AlB2-type TiB2 (#191) ((0001) biaxial strain, ε = +2%) was studied in PBEsol, where its lowest q = 0 optical phonon frequency ν_opt (minus sign if imaginary) equals 508.9 cm⁻¹ and its electronic mean free path ℓ at 300 K equals 43.31 nm.
Within r2SCAN, Mg2Si (Fm-3m) (-2.25% biaxial strain in the (001) plane) is found to have a lowest q = 0 optical phonon frequency ν_opt (minus sign if imaginary) of 259.8 cm⁻¹.
GeHfO3 (Pm-3m) (on the lattice of GeTiO3) was studied in PBEsol, where its lowest q = 0 optical phonon frequency ν_opt (minus sign if imaginary) equals -309.2 cm⁻¹.
HfZrCSi (#123) was studied in PBEsol, where its lowest q = 0 optical phonon frequency ν_opt (minus sign if imaginary) equals 69.31 cm⁻¹.
TaNbC (#156) was studied in r2SCAN, where its lowest q = 0 optical phonon frequency ν_opt (minus sign if imaginary) equals 142.6 cm⁻¹.
Within PBEsol, NaYS2 (#166) is found to have a lowest q = 0 optical phonon frequency ν_opt (minus sign if imaginary) of 127.7 cm⁻¹, a mean electronic dielectric constant ε_∞ of 5.387, a static refractive index n(0) averaged over directions of 2.321 and a birefringence (n_e − n_o) of -0.312.
Within PBEsol, MgSnN2 (R-3m) is found to have a lowest q = 0 optical phonon frequency ν_opt (minus sign if imaginary) of 189.9 cm⁻¹, a mean electronic dielectric constant ε_∞ of 6.661, an average lattice thermal conductivity at 300 K of 16.68 W/mK, a lattice thermal conductivity perpendicular to the c axis at 300 K of 18.18 W/mK, a lattice thermal conductivity κ_L along c at 300 K of 13.70 W/mK and a Tr(κ_L)/3 at 300 K with zero isotopic mass variance of 17.34 W/mK.
Within PBEsol, hcp Ag (P63/mmc) (-0.5% biaxial strain in the (0001) plane) is found to have a lowest q = 0 optical phonon frequency ν_opt (minus sign if imaginary) of 71.67 cm⁻¹, a phonon-induced electrical resistivity parallel to the basal plane at 300 K of 1.979 uOhm cm, a phonon-limited resistivity along the c axis at 300 K of 1.880 uOhm cm, an EPC constant λ of 0.143 and an electronic mean free path ℓ at 300 K of 44.93 nm. Experiment gives unstrained Ag (Fm-3m) a resistivity of 1.6 μΩ cm (300 K) and an electron–phonon coupling constant of 0.11 (tunnelling). Experiment gives unstrained Ag (fcc, Fm-3m) a resistivity of 1.6 μΩ cm (293 K).
hcp Cd (under 2 GPa pressure) was studied in PBE+D4, where its lowest q = 0 optical phonon frequency ν_opt (minus sign if imaginary) equals 46.43 cm⁻¹.
TiCuAl2 (#123) was studied in MACE-MPA-0 (machine-learned potential), where its lowest q = 0 optical phonon frequency ν_opt (minus sign if imaginary) equals 150.2 cm⁻¹.
YScN2 (P4/mmm) (+2% uniaxial strain along [110]) was studied in r2SCAN, where its lowest q = 0 optical phonon frequency ν_opt (minus sign if imaginary) equals -167.1 cm⁻¹.
Within MACE-MPA-0 (machine-learned potential), TiVC (#160) is found to have a lowest q = 0 optical phonon frequency ν_opt (minus sign if imaginary) of 204.7 cm⁻¹.
Within MACE-MPA-0 (machine-learned potential), NaIn (#227) ((001) biaxial strain, ε = +1.2%) is found to have a lowest q = 0 optical phonon frequency ν_opt (minus sign if imaginary) of 89.19 cm⁻¹.
Within PBEsol, fluorite-type PtAl2 (#225) ((110) biaxial strain, ε = +1.5%) is found to have a lowest q = 0 optical phonon frequency ν_opt (minus sign if imaginary) of 226.7 cm⁻¹, an EPC constant λ of 0.413 and an electronic mean free path ℓ at 300 K of 13.10 nm.
ZrW3N4 (#221) was studied in PW91, where its lowest q = 0 optical phonon frequency ν_opt (minus sign if imaginary) equals -341.8 cm⁻¹.
Within PBEsol, Cu2AgSn (P-6m2) is found to have a lowest q = 0 optical phonon frequency ν_opt (minus sign if imaginary) of 86.82 cm⁻¹.
Rb2PtC2 (#164) ((0001) biaxial strain, ε = -1.5%) was studied in PBEsol, where its lowest q = 0 optical phonon frequency ν_opt (minus sign if imaginary) equals 39.44 cm⁻¹, its average lattice thermal conductivity at 300 K equals 7.574 W/mK, its lattice thermal conductivity perpendicular to the c axis at 300 K equals 1.636 W/mK, its lattice thermal conductivity κ_L along c at 300 K equals 19.45 W/mK and its Tr(κ_L)/3 at 300 K with zero isotopic mass variance equals 7.639 W/mK.
Within PET-MAD-S 1.6 (machine-learned potential), BAl2P2As (#156) is found to have a lowest q = 0 optical phonon frequency ν_opt (minus sign if imaginary) of 101.8 cm⁻¹, an average lattice thermal conductivity at 300 K of 60.13 W/mK, a lattice thermal conductivity perpendicular to the c axis at 300 K of 64.45 W/mK, a lattice thermal conductivity κ_L along c at 300 K of 51.51 W/mK and a Tr(κ_L)/3 at 300 K with zero isotopic mass variance of 60.55 W/mK.
Within PET-OMat-S (machine-learned potential), alpha-quartz GeO2 (P3221) is found to have a lowest q = 0 optical phonon frequency ν_opt (minus sign if imaginary) of 116.3 cm⁻¹, an average lattice thermal conductivity at 300 K of 7.164 W/mK, a lattice thermal conductivity perpendicular to the c axis at 300 K of 5.397 W/mK, a lattice thermal conductivity κ_L along c at 300 K of 10.70 W/mK and a Tr(κ_L)/3 at 300 K with zero isotopic mass variance of 7.248 W/mK. In the lab, GeO2 (P42/mnm) shows a thermal conductivity of 52.9 W/(m K) (film, 1100 nm, along c, 300 K, time-domain thermoreflectance).
CaF2 (#225) was studied in PBEsol, where its lowest q = 0 optical phonon frequency ν_opt (minus sign if imaginary) equals 252.9 cm⁻¹, its average lattice thermal conductivity at 300 K equals 9.392 W/mK and its Tr(κ_L)/3 at 300 K with zero isotopic mass variance equals 9.438 W/mK. Experiment gives it a thermal conductivity of 9.5 W/(m K) (298 K).
KLiSe (#129) was studied in PBEsol, where its lowest q = 0 optical phonon frequency ν_opt (minus sign if imaginary) equals 91.70 cm⁻¹, its average lattice thermal conductivity at 300 K equals 3.729 W/mK, its lattice thermal conductivity perpendicular to the c axis at 300 K equals 4.490 W/mK, its lattice thermal conductivity κ_L along c at 300 K equals 2.208 W/mK and its Tr(κ_L)/3 at 300 K with zero isotopic mass variance equals 3.946 W/mK.
LiNbO3-type MgTiO3 was studied in rigid-ion Morse (force field), where its lowest q = 0 optical phonon frequency ν_opt (minus sign if imaginary) equals 210.9 cm⁻¹.
Within PET-MAD-S 1.6 (machine-learned potential), NiB (Cmcm) (+1% biaxial strain in the (001) plane) is found to have a lowest q = 0 optical phonon frequency ν_opt (minus sign if imaginary) of 181.6 cm⁻¹.
Within PET-MAD-S 1.6 (machine-learned potential), InGaAlSb3 (P3m1) is found to have a lowest q = 0 optical phonon frequency ν_opt (minus sign if imaginary) of 36.12 cm⁻¹.